Formula & Space group & System & expt. & Method & Remark & Result \\
\hline
GeIn2Mn2 & No. 164 & - & - & r2SCAN & - & magnetic moment per atom 0.0 μB/atom \\
PdSn & Pnma & (101) surface, ending in Sn over Pd2Sn & - & r2SCAN & - & surface relaxation Δz of the outer Sn atoms (relative to the slab center, outward positive) -0.11 angstrom \\
Ag8La10PtZn & No. 139 & - & - & SevenNet-0 (machine-learned potential) & without LO-TO splitting & highest Γ-point phonon frequency 126 cm^-1 \\
(10-14) C2NbSc surface & No. 166 & slab: large & - & r2SCAN & - & hydrogen adsorption energy calculated with the r²SCAN functional -0.81 eV; chlorine adsorption energy calculated with the r²SCAN functional -0.83 eV; r2SCAN-calculated ΔΔE_ads(H − Cl) 0.02 eV \\
B4NaNb & No. 191 & - & - & r2SCAN & - & Nb 4d orbital occupancy per atom 3.9; occupied Nb 4d band center relative to the Fermi level -3.73 eV; B 2p orbital occupancy per atom 2.5; occupied B 2p band center relative to the Fermi level -3.84 eV \\
O3Sc2 & No. 194 & - & O3Sc2 (Ia-3): shear modulus = 90.52 GPa (sonic resonance), Young's modulus = 229 GPa (powder, sonic resonance); O3Sc2 (bixbyite, Ia-3): band gap = 6.3 eV & LC-ωPBE & - & theoretical smallest direct gap 10.43 eV; Voigt–Reuss–Hill shear modulus 76.81 GPa; Hill Young's modulus EH 202.1 GPa; second-order elastic constant C11 303.7 GPa; second-order elastic constant C12 186.2 GPa; second-order elastic constant C13 105.5 GPa \\
LaO6Ti2Y & No. 123 & on the lattice of LaYSc2O6 & - & PBEsol+DMFT & - & largest paramagnetic-state d-shell local moment at long times 0.256 μB; maximum short-time (τ = 0) d-shell moment 1.313 μB; effective mass enhancement 1.415 \\
Ag2Ba2NiO2Se2 & No. 139 & - & - & r2SCAN & - & EFG Vzz (Ag) -1.83 ×10²¹ V/m²; ηQ(Ag) 0.02; EFG Vzz (Ba) 1.76 ×10²¹ V/m²; ηQ(Ba) 0.00; modulus of the barium nuclear quadrupole coupling e²Qq/h 10.1 MHz; highest Ba NQR frequency 5.04 MHz \\
AuBa6IrPd2 & No. 146 & - & - & r2SCAN & - & Fermi-level DOS including spin-orbit effects 0.59 per eV per atom \\
Ga2SnZn2 & No. 164 & - & - & r2SCAN+rVV10 & - & density of electronic states g(E) within roughly 0.2 eV on either side of the Fermi level 0.412 states/eV per atom \\
Ca2OSe & No. 122 & - & - & PBEsol & - & frequency of the lowest Γ-point optical mode (negative values denote imaginary frequencies) 77.79 cm^-1 \\
CsMgN3O6 & R3 & - & - & r2SCAN & - & static k value 6 \\
FeMn3Ta2 & No. 166 & - & - & r2SCAN & - & shear modulus of elasticity 112 GPa; elastic modulus 277 GPa; lateral contraction ratio ν 0.24; density ρ 11.9 g/cm^3; modulus of hydrostatic compression 174 GPa; elastic anisotropy (universal index) 0.07 \\
Ca5Ga4P8Sr & No. 5 & - & - & HSE06 & - & mean atomic volume 23 Å3/atom \\
Sr3O(CO4) & I4/mcm & Y on Sr's site, site 8h at 0.18 0.68 0 & - & r2SCAN with HSE06 band edges & - & free-to-bound emission linewidth at room temperature (hole capture in charge state 0) 0.66 eV \\
Co7Nb4Ti2 & No. 160 & tantalum-on-titanium substitution (15-fold site), 1 in 8 & - & PBEsol & - & density of electronic states g(E) within roughly 0.4 eV on either side of the Fermi level 1.247 states/eV per atom; spin polarisation in the vicinity of the Fermi level -5.03 %; maximum local spin moment 0.726 μB \\